Calculated properties

CaMg2Bi2 (P-3m1), on the r2SCAN+rVV10 structure
functional: HSE06 with spin-orbit coupling
calculated band gap: 0.51 eV

C11H14ClNO3S (#2)
functional: r2SCAN+rVV10
calculated band gap: 4.00 eV

RbS2AtO8 (#12)
functional: HSE06 hybrid DFT
calculated band gap: 3.99 eV

ZnAu2Br4 (I-42m)
functional: HSE06 hybrid DFT
calculated band gap: 1.89 eV

Sr2Zn(OH)6 (P21/c)
functional: HSE06 hybrid DFT
calculated band gap: 5.46 eV

La3Au3Bi4 (#220)
functional: HSE06 hybrid DFT
calculated band gap: 0.75 eV

Ra2CdO2Cl2 (C2/m)
functional: HSE06 hybrid DFT
calculated band gap: 4.46 eV

TiNiCu2 (#11)
functional: r2SCAN+rVV10
calculated band gap: 0.00 eV

ScTi3Ag4 (#107)
functional: HSE12
calculated band gap: 0.00 eV

SbAs3Te3 (#8)
functional: MS0
calculated band gap: 0.00 eV

monoclinic Cu2GeS3
functional: HSE06 hybrid DFT
calculated band gap: 1.20 eV
measured: band gap = 1.59 eV (exciton photoluminescence)